Calculated properties

With DFT-r2SCAN, we obtain for LiPbIrF6 (No. 146) a volumetric mass density of 6.99 g/cm3, a decomposition energy ΔEd (compound minus competing phases) of 62 meV atom⁻¹ and a cohesive energy of the solid of 4.10 eV per atom.
With r2SCAN, from the Fermi surface, we obtain for BaCu3Te3 (P4/nmm) an average plasma frequency of 3.53 eV.
With r2SCAN+rVV10, we obtain for AgTa4S8 (Pm) a signed spin polarisation of the current (majority +, minority −) of 0.0 %, an rms Fermi velocity of 3.05 10⁵ m/s, a minimum plasma frequency over all directions of 0.44 eV, a product of bulk resistivity and electron mean free path of 32.7 10⁻¹⁶ Ω m², a ρλ along the best axis of 15.3 10⁻¹⁶ Ω m² and a product of bulk resistivity and mean free path along the least favourable axis of 691.9 10⁻¹⁶ Ω m².
With DFT-r2SCAN, we obtain for D022 VAl3 (No. 139) (biaxial ε∥ = +3%, (001) plane) an out-of-plane strain ε⊥ for the (001) orientation of -1.141 %.
Calculations on D022 TiAl3 with PET-OMAD-S (machine-learned potential) yield a G_VRH of 82.62 GPa, an E_VRH of 194.5 GPa, a C11 of 186.5 GPa, a C12 of 79.38 GPa, a C13 of 42.48 GPa and a C33 of 202.2 GPa. Measurements on it find a shear modulus of 93 GPa (tI8, polycrystal, average of single-crystal constants), a Young's modulus of 215 GPa, a C11 of 217.7 GPa (tetragonal, single crystal), a C12 of 57.7 GPa (tetragonal, single crystal), a C13 of 45.5 GPa (tetragonal, single crystal) and a C33 of 217.5 GPa (tetragonal, single crystal).
Calculations on SnB3 (No. 166) with DFT-r2SCAN yield a lowest Γ-point phonon frequency excluding acoustic modes (imaginary reported as negative) of 138.2 cm⁻¹.
With DFT-r2SCAN, we obtain for SnBi2 (No. 166) a volumetric mass density of 7.85 g/cm3, a decomposition energy ΔEd (compound minus competing phases) of 39 meV atom⁻¹, a cohesive energy of the solid of 2.57 eV per atom and a Fermi-level density of states of 0.09 per eV per atom.
Calculations on Cs2PdBr4 (P4/mmm) with r2SCAN+rVV10 yield a volumetric mass density of 4.03 g/cm3, a decomposition energy ΔEd (compound minus competing phases) of 21 meV atom⁻¹ and a cohesive energy of the solid of 3.07 eV per atom.
Calculations on ordered CuIn0.5Ga0.5S2 (No. 121) with DFT-HSE06 yield a calculated energy band gap of 1.43 eV.
Calculations on InGa3Al2N6 (No. 156) with PBE+D4 yield a calculated largest Eg near the Fermi energy of 1.222 eV and a calculated E_gap (HOMO-LUMO) of 1.222 eV.
Calculations on ordered Ba0.5Ca0.5FCl (No. 99) with GW (G0W0@LDA) yield a calculated minimum vertical band gap of 7.876 eV.
With r2SCAN+rVV10, we obtain for TlGeI2Br (No. 8) a volume per atom of 38.5 Å3/atom.
Calculations on NdBi (Fm-3m) with r2SCAN+rVV10 yield a volumetric mass density of 8.64 g/cm3, a decomposition energy ΔEd (compound minus competing phases) of -247 meV atom⁻¹ and a Fermi-level density of states of 0.12 per eV per atom.
Calculations on NaCrSe2(11-20) (No. 166) (5.7-Å-thick slab) with DFT-PBE yield a surface formation energy of 0.65 J/m^2.
Calculations on Sr3WO4F4 (No. 215) (gap: HSE06) with the Bethe-Salpeter equation (on r2SCAN's bands, from HSE06's gap) yield an excitation energy of the lowest bright exciton (using the HSE06 band gap) of 4.11 eV.
Calculations on SrZn5 (No. 191) with PET-OMAD-S (machine-learned potential) yield a volume per atom of 17.8 Å3/atom. As measured, SrZn5 (Pnma) has a volume of 19.59 Å³/atom (diffraction).